First-principles data

PBE+D3 run on cubic BAs (space group F-43m), +2.4% biaxial strain in the (001) plane finished: atomic volume = 14 A^3/atom; vs experiment: unstrained BAs (F-43m): volume = 13.63 Å³/atom (diffraction)
r2SCAN run on Ra₃Pd₂PtCd₃ (space group #189) finished: atomic volume = 29 A^3/atom
PET-OMAD-S (machine-learned potential) run on CaPb₃ (space group #221) finished: atomic volume = 29 A^3/atom; vs experiment: volume = 29.25 Å³/atom (diffraction)
PBE run on MgGeN₂ (space group #160) finished: atomic volume = 12 A^3/atom
r2SCAN run on YSc₂Zr₄Ir₃ (space group #127) finished: atomic volume = 22 A^3/atom
PBEsol run on rutile SnO₂ (space group #136) finished: atomic volume = 12 A^3/atom; vs experiment: volume = 11.91 Å³/atom (diffraction)
PBE+D3 run on CaLa (space group #129), 2 + 2 superlattice finished: atomic volume = 38 A^3/atom
PET-OMat-S+D3(BJ) (machine-learned potential) run on ZnO finished: atomic volume = 12 A^3/atom; vs experiment: volume = 11.90 Å³/atom (293 K, diffraction)
RPBE run on cubic diamond (C), +0.8% biaxial strain in the (001) plane finished: atomic volume = 6 A^3/atom; vs experiment: unstrained C (Fd-3m): volume = 5.67 Å³/atom (323 K, diffraction)
LDA run on cristobalite-like BPO₄, +1% biaxial strain in the (001) plane finished: atomic volume = 10 A^3/atom; vs experiment: unstrained BPO4 (I-4): volume = 10.38 Å³/atom (diffraction)
HSEsol run on Cs₂NaP₇ (space group #8) finished: atomic volume = 39 A^3/atom
PET-OMAD-S (machine-learned potential) run on omega-phase Ti, +1% uniaxial strain along [1-100] finished: atomic volume = 17 A^3/atom; vs experiment: unstrained Ti (P63/mmc): volume = 17.66 Å³/atom (diffraction)
PBE run on ScTi₂Al (space group #139) finished: atomic volume = 18 A^3/atom
r2SCAN+rVV10 run on vacancy-ordered double perovskite Cs₂PdBr₆ finished: atomic volume = 33 A^3/atom
r2SCAN run on MnSc₂VO₆ (space group #146) finished: atomic volume = 11 A^3/atom
r2SCAN run on ScMnBe₄ (space group #216), no spin finished: atomic volume = 10 A^3/atom
r2SCAN+U+rVV10 run on MnAs₂O₆ (space group #162) finished: atomic volume = 10 A^3/atom
r2SCAN run on LiBa₂(BO₃)F₂ (space group #113) finished: atomic volume = 14 A^3/atom
r2SCAN run on KNaTeS2 (space group Cmc21) finished: atomic volume = 27 A^3/atom
PET-OMAD-S (machine-learned potential) run on InGa3O6 (space group Cm), at 9 GPa finished: atomic volume = 10 A^3/atom
r2SCAN run on Ca₃LaGa₈ (space group #191) finished: atomic volume = 23 A^3/atom
r2SCAN run on CsK₂FeH₆ (space group #139) finished: atomic volume = 15 A^3/atom
r2SCAN run on Li12RaHg (space group Fm-3c) finished: atomic volume = 25 A^3/atom
r2SCAN+U run on CrSnF6 (space group I4/mmm) finished: atomic volume = 17 A^3/atom